orthorhombic Sr2Au6SiAs (space group Pmmn, orthorhombic) / DFT (r2SCAN) / plasma frequency: 3.52 eV / rms Fermi velocity: 5.23 ×10⁵ m/s / resistivity times mean free path: 23.0 ×10⁻¹⁶ Ω m² / lowest plasma frequency: 2.53 eV / highest plasma frequency: 4.43 eV / resistivity times mean free path along best axis: 16.9 ×10⁻¹⁶ Ω m²
orthorhombic CsSb(SO4)2 (space group P2_12_12_1, orthorhombic) / r2SCAN shifted to the HSE06 gap / refractive index at long wavelengths: 1.71 / electronic permittivity: 2.92 / refractive index at 589 nm: 1.73 / birefringence at long wavelengths: 0.045 / birefringence at 589 nm: 0.051 / Abbe number: 44
tetragonal CaLiAs (space group I4/mmm, tetragonal) / DFT (r2SCAN) (remark: without LO-TO splitting) / top optical phonon: 362 cm-1
monoclinic In2PbBr2I2 (space group C2/m, monoclinic), +0.8% (100) biaxial strain / DFT (r2SCAN) / lowest optical phonon at the zone centre (negative if imaginary): 23.11 cm⁻¹ / mean electronic relative permittivity: 5.846 / long-wavelength refractive index (mean over directions): 2.418
cubic Ir7Rh (space group Fm-3m, cubic), Pt at the Ir position (next to 10 Ir and 2 Rh), 1/28 substitution / DFT (r2SCAN) / substitution energy: 0.1 eV
orthorhombic Zr6PdC4 (space group Cmcm, orthorhombic) / DFT (r2SCAN) / reflectance (450 nm): 42 % / reflectance (550 nm): 41 % / reflectance (633 nm): 44 % / reflectance (650 nm): 44 %
rhombohedral InGa4Al2P7 (space group R3m, rhombohedral) / DFT-PBEsol / energy of formation: -0.4 eV/atom
Ba5Bi3Cl (space group I4/mcm) / r2SCAN+rVV10 / volume: 42 Å³/atom
cubic SrMgNiH4 (space group P2_13, cubic) / hybrid DFT (HSE06) / calculated band gap: 2.8 eV
YFe2B2 (space group P-1) / DFT (r2SCAN) / largest spin moment within a sphere: 2.22 μB / best other order less best altermagnet: -241 meV per magnetic atom
monoclinic NiC2N2SeS (space group Cm, monoclinic), uniaxial strain ε = -1.5% along [010] / rVV10 / lowest optical phonon at the zone centre (negative if imaginary): 104.5 cm⁻¹
orthorhombic MgPtAl (space group Pnma, orthorhombic) / DFT (r2SCAN) / width of hyperbolic range: 0.00 eV / mean interband ε2 from 800 to 2500 nm: 42
monoclinic Ba8Ag2Au (space group C2/m, monoclinic) / DFT (r2SCAN) / magnetisation: 0.011 T / spin polarisation at Fermi level: 5 %
LiCa2Pt4Ge3 (space group P-4m2) / DFT (r2SCAN) / unscreened plasma energy of free electrons: 4.15 eV / least unscreened plasma energy over polarisations: 3.54 eV / lowest plasmon: 14.91 eV / plasmonic quality −ε1/ε2 at 633 nm: 0.58 / sunlight absorbed by an opaque piece: 41 % / daylight through a 10 nm film: 41 %
trogtalite (CoSe2) / DFT (r2SCAN) / zero point swelling: 0.51 % of volume / volume at 300 K: 17.21 Å³/atom / density at 300 K: 6.97 g/cm³ / static bulk modulus: 91 GPa / bulk modulus at 0 K: 89 GPa / bulk modulus at 300 K: 87 GPa; vs measured: volume = 16.76 Å³/atom (diffraction), density = 7.12 g/cm³ (trogtalite, calculated from X-ray cell)
rhombohedral TlErTe2 (space group R-3m, rhombohedral) / r2SCAN+rVV10 / mean on site force constant (Tl): 25 N/m / mean on site force constant (Er): 96 N/m / mean on site force constant (Te): 76 N/m
orthorhombic CsOsTaO6 (space group Imma, orthorhombic) / DFT (r2SCAN) / mean field temperature: 223 K / Curie Weiss temperature: 223 K / magnon bandwidth: 125 meV
monoclinic MoAs2 (space group C2/m, monoclinic), with the lattice vectors of TaAs2 / hybrid DFT (HSE06) / calculated band gap: 0.0 eV; vs measured: unstrained MoAs2 (C2/m): band gap = 0 eV (a metal, no gap)
K2Cd2OSe2 (space group C2/m), +3% biaxial strain in the (010) plane / DFT (LDA) / volume: 25 Å³/atom
orthorhombic CuSnIrS4 (space group Imma, orthorhombic), hole-type charge carriers / r2SCAN + SOC (remark: The undoped crystal's own electrons and holes change the coefficient by 10 μV/K or more up to 10¹⁹ per cm³ at 900 K, and the second set's often at heavier doping and lower temperature too. Those values hang on the gap, and on giving electrons and holes the same relaxation time. r2SCAN usually makes a gap too narrow. HSE06 gives these bands a gap of 1.54 eV) / Seebeck coefficient at 300 K (doping 1e+18 per cm³): 586 μV/K / Seebeck coefficient at 300 K (doping 1e+19 per cm³): 388 μV/K / Seebeck coefficient at 300 K (doping 1e+20 per cm³): 199 μV/K / Seebeck coefficient at 300 K (doping 1e+21 per cm³): 54 μV/K
triclinic Sr2Cr2O7 (space group P-1, triclinic) / r2SCAN+U shifted to the HSE06 gap / refractive index at 589 nm (at 30° from b): 2.13 / refractive index at 589 nm (at 8° from a): 2.18 / refractive index at 589 nm (at 23° from c): 2.29
orthorhombic BaZn2O3 (space group Immm, orthorhombic) / DFT (r2SCAN) / energy above hull: 23 meV/atom / cohesive energy: 4.28 eV/atom / density: 6.59 g/cm³
monoclinic Hg3Zn4Te7 (space group Cm, monoclinic) / SevenNet-l3i5 (machine-learned potential) / lowest optical phonon at the zone centre (negative if imaginary): 21.54 cm⁻¹
Ba3Ge4As6 (space group C2/m) / r2SCANh / net moment: 0.0 μB/atom